| Compound | Symmetry | System | observed | Functional | Result |
|---|---|---|---|---|---|
| K2LiCuSi4 | Ama2 | - | - | a learned potential, harmonic, at constant volume, on a structure that the potential relaxed and DFT didn't | harmonic heat capacity at 298 K by a learned potential 180.0 J/(mol K) |
| LiZn3 | P63/mmc | - | - | PBE | mean linear thermal expansion coefficient at 300 K 29.28 10⁻⁶/K; mean Grüneisen parameter at 300 K 1.877; heat capacity at constant pressure at 300 K 97.84 J/(mol K); entropy at 298.15 K 138.44 J/(mol K) |
| Ti3Mo2Zn | P-3m1 | - | - | PBEsol, harmonic, at constant volume | harmonic heat capacity at 298 K by PBEsol 139.2 J/(mol K) |
| Heusler ScPd2In | Fm-3m | - | - | PET-OMAD-S (machine-learned potential) | lowest optical phonon at the zone centre (negative if imaginary) 94.09 cm⁻¹; mean linear thermal expansion coefficient at 300 K 14.97 10⁻⁶/K; mean Grüneisen parameter at 300 K 2.405; heat capacity at constant pressure at 300 K 99.16 J/(mol K); entropy at 298.15 K 157.48 J/(mol K) |
| chalcopyrite LiGaTe2 | I-42d | - | linear thermal expansion coefficient = 9.8 10⁻⁶/K (chalcopyrite, 303 to 563 K, variable-temperature powder XRD) | PBEsol | lowest optical phonon at the zone centre (negative if imaginary) 41.81 cm⁻¹; mean linear thermal expansion coefficient at 300 K 9.264 10⁻⁶/K; mean Grüneisen parameter at 300 K 0.620; heat capacity at constant pressure at 300 K 93.48 J/(mol K); entropy at 298.15 K 154.04 J/(mol K) |
| TiNiSb | F-43m | - | - | PBEsol | lowest optical phonon at the zone centre (negative if imaginary) 214.3 cm⁻¹; mean linear thermal expansion coefficient at 300 K 9.672 10⁻⁶/K; mean Grüneisen parameter at 300 K 1.710; heat capacity at constant pressure at 300 K 73.47 J/(mol K); entropy at 298.15 K 97.38 J/(mol K) |
| NaPbBi2 | P4/mmm | - | - | PBEsol, quasi-harmonic to first order, at constant pressure | heat capacity at constant pressure at 300 K by PBEsol 106.0 J/(mol K) |
| B1 NaF | - | - | linear thermal expansion coefficient = 36 10⁻⁶/K (NaCl type), Grüneisen parameter = 1.51 (298 K), heat capacity = 46.8 J/(mol K) (298 K), standard entropy = 51.46 J/(mol K) (298.15 K) | PBE | mean linear thermal expansion coefficient at 300 K 34.74 10⁻⁶/K; mean Grüneisen parameter at 300 K 1.629; heat capacity at constant pressure at 300 K 47.90 J/(mol K); entropy at 298.15 K 53.38 J/(mol K) |
| GaIn2P3 | P3m1 | - | - | PBEsol | entropy at 298.15 K 183.84 J/(mol K) |
| ZnAl2Se4 | I-4 | - | - | PBEsol | lowest optical phonon at the zone centre (negative if imaginary) 79.68 cm⁻¹; mean linear thermal expansion coefficient at 300 K 7.646 10⁻⁶/K; mean Grüneisen parameter at 300 K 0.610; heat capacity at constant pressure at 300 K 160.37 J/(mol K); entropy at 298.15 K 231.21 J/(mol K) |
| NbW | Pm-3m | - | - | PBEsol | mean linear thermal expansion coefficient at 300 K 5.365 10⁻⁶/K; mean Grüneisen parameter at 300 K 1.685; heat capacity at constant pressure at 300 K 48.04 J/(mol K); entropy at 298.15 K 63.02 J/(mol K) |
| B1 ScSe | - | - | - | PET-OMAD-S (machine-learned potential) | mean linear thermal expansion coefficient at 300 K 10.41 10⁻⁶/K; mean Grüneisen parameter at 300 K 1.505; heat capacity at constant pressure at 300 K 47.58 J/(mol K); entropy at 298.15 K 64.16 J/(mol K) |
| Tc6CoGe | P-6m2 | - | - | PBEsol, harmonic | ratio of the lowest phonon gap's upper edge to its lower (1 if there is no gap) by PBEsol 1; zero-point energy by PBEsol 34.8 meV per atom; vibrational entropy at 298 K by PBEsol 236.0 J/(mol K) |
| ZrScN2 | P4/mmm | - | - | PBEsol | mean linear thermal expansion coefficient at 300 K 6.320 10⁻⁶/K; mean Grüneisen parameter at 300 K 1.675; heat capacity at constant pressure at 300 K 77.44 J/(mol K); entropy at 298.15 K 64.24 J/(mol K) |
| perovskite CaRhO3 | Pnma | double counting: following, kelvin: 600 | - | PBEsol+DMFT at 600 K | magnetic ions' share of the states at the poorer edge of the gap by DMFT, taken as 0 if there is no gap or a wide band sets it 0.0 %; electronic heat capacity coefficient by DMFT 28.5 mJ/(mol K²) |
| TaGa2 | P6/mmm | - | - | PBEsol | entropy at 298.15 K 113.40 J/(mol K) |